First-principles data

| Crystal | Space group | System | expt. | Method | Remark | Result |
|---|---|---|---|---|---|---|
| Pt1 Ru2 | I4/mmm | - | - | WC | - | cell volume per atom 14.0 Å³/atom |
| WZrTa2Ge2 | I4mm | on the lattice of HfZrTa2Ge2 | - | DFT-LDA | - | DOS near E$_{F}$ (about ±0.2 eV) 0.640 states/eV per atom |
| Al3 Co1 Pt2 | P4/mmm | - | - | PET-OMAD-S (machine-learned potential) | - | lowest zone-center optical phonon frequency (negative if imaginary) 56.32 cm-1 |
| Al2 Cr1 Zr6 | P$\bar{6}$2m | - | - | r²SCAN | - | formation energy -0.20 eV/atom |
| In1 Nb2 Ta1 | Cmmm | - | - | r²SCAN | - | principal EFG component V$_{zz}$ at the Ta site -6.04 ×10²¹ V/m²; tantalum electric field gradient (EFG) asymmetry parameter 0.04; absolute value of eQV_zz/h at the tantalum nucleus 463 MHz; highest zero-field quadrupole resonance frequency of the Ta nuclei 99.2 MHz; principal EFG component V$_{zz}$ at the Nb site -4.92 ×10²¹ V/m²; niobium electric field gradient (EFG) asymmetry parameter 0.70 |
| manganese(II) nitride | I4/mmm | - | ordered moment = 3.4 μB (for Mn, 11 K, neutron powder diffraction) | r²SCAN | not the ground state | DOS near E$_{F}$ (about ±0.2 eV) 0.555 states/eV per atom; spin polarization P close to the Fermi level 7.22 %; largest local spin magnetic moment μ$_{spin}$ 3.134 μB |
| Cd1 Cu2 Ge1 S2 Te2 | C2 | - | - | Boltzmann equation in r2SCAN | - | fractional contribution of intermode tunnelling to κ$_{ph}$ at T = 300 K from the phonon Boltzmann equation in r2SCAN 2.06 %; ratio of maximum to minimum directional lattice thermal conductivity at 300 K from the Boltzmann transport equation with the r2SCAN functional 1.13; smallest eigenvalue of the κ$_{L}$ tensor at 300 K (r2SCAN-BTE) 3.46 W/(m K); mean ratio of phonon line width to phonon frequency at 300 K (DFT-BTE, r2SCAN) 2.35 %; average lattice thermal conductivity at 300 K (r2SCAN) 3.7 W/(m K) |
| cassiterite (tin dioxide) | - | (210) surface plane | - | r²SCAN | - | surface formation energy 1.61 J m⁻² |
| YScInN3 | Imm2 | -1.5% uniaxial strain along [001] | - | HSE | - | calculated band gap 2.30 eV |
| NiCrO4 | Cmcm | (011) surface, ending in 4 O over Cr, from the bulk band edges | - | r2SCAN+U | - | surface electron affinity 5.91 eV |
| Co1 Mg1 O3 | P$\bar{1}$ | - | - | r2SCAN+U | - | principal EFG component V$_{zz}$ at the Mg site 0.48 ×10²¹ V/m²; magnesium electric field gradient (EFG) asymmetry parameter 0.26; absolute value of eQV_zz/h at the magnesium nucleus 2.31 MHz; highest zero-field quadrupole resonance frequency of the Mg nuclei 0.683 MHz; principal EFG component V$_{zz}$ at the Co site -16.0 ×10²¹ V/m²; cobalt electric field gradient (EFG) asymmetry parameter 0.07 |
| Al4 Si1 | I4/m | - | - | GGA-PBEsol | - | unit-cell edge length a 6.268 Å; c lattice constant 3.984 Å; ρ$_{calc}$ 2.886 g/cc; mean NN distance 2.798 Å |
| As1 Ca8 O38 Ta11 | P2 | - | - | r2SCANh | - | cell volume per atom 13.5 Å³/atom |
| Ni3 Sb4 Sr2 | P$\bar{4}$m2 | - | - | r²SCAN | - | shortest Ni–Sb distance 2.47 Å; shortest Sr–Ni distance 3.41 Å |
| sodium metasilicate | Cmc2$_{1}$ | - | volume = 12.58 Å³/atom (diffraction) | DFT-LDA | - | cell volume per atom 12.2 Å³/atom |
| TbNi2P2 | I4/mmm | - | - | r²SCAN | - | real part of the dielectric function at 633 nm 2.2; imaginary part of the dielectric constant at a wavelength of 633 nm 13 |
| O5 Pu1 Se1 | P2$_{1}$/m | - | - | r2SCAN+rVV10 | - | in-plane electron mass 14 mₑ; electron DOS effective mass 14 mₑ; N$_{c}$ at 300 K 1.4e+21 cm⁻³; energy separation to the next conduction band of the same spin 0.00 eV; spin splitting between the conduction band edges 0.39 eV; hole effective mass 5.5 mₑ |
| Ba2HfSTe2Se | Immm | -0.8% biaxial strain in the (010) plane | - | HSE | - | calculated band gap 0.81 eV |
| ilmenite zinc metastannate | - | Zn interstitial (Zn$_{i}$), at the chemical potential limit most favorable to the defect | - | r2SCAN with HSE06 band edges | further charges may be stable | defect formation energy at the valence band maximum (q = +2) -4.13 eV; defect formation energy at the valence band maximum (q = 0) 2.49 eV |
| As1 Ca1 I1 Sr1 | R3m | - | - | r²SCAN | - | calculated direct band gap 2.067 eV |
| Ba2YMnTe5 | Cmc21 | - | - | HSE | - | calculated band gap in one spin channel 1.86 eV |
| Cu2 Mg1 S2 Se2 Si1 | Fmm2 | Se vacancy (V$_{Se}$) | - | r2SCAN with HSE06 band edges | - | zero-phonon transition energy for electron capture by the q = +2 defect 1.69 eV; E$_{rel}$ (e⁻ capture at q = +2) 0.32 eV; average vibrational quantum for electron capture by a centre of charge +2 32 meV; Huang–Rhys factor (lower bound) for electron capture in the +2 charge state 10.2; classical barrier for electron capture by multiphonon emission at a center of charge +2 1.45 eV; luminescence peak if a centre of charge +2 captures an electron radiatively 1.37 eV |
| C$_{4}$H$_{14}$CdCl$_{4}$N$_{2}$ | P2$_{1}$/c | holes | - | HSE06+SOC | - | maximum power factor per unit relaxation time (PF/τ) at 300 K 13 ×10¹⁰ W/(m K² s); maximum power factor per unit relaxation time (PF/τ) at 600 K 16 ×10¹⁰ W/(m K² s); maximum power factor per unit relaxation time (PF/τ) at 900 K 16 ×10¹⁰ W/(m K² s) |
| P6$_{3}$/mmc Ru(0001)/Pnnm InS(010) | - | - | - | r2SCAN+rVV10 | - | minimum interfacial distance 2.31 Å; interfacial dipole energy -0.112 eV |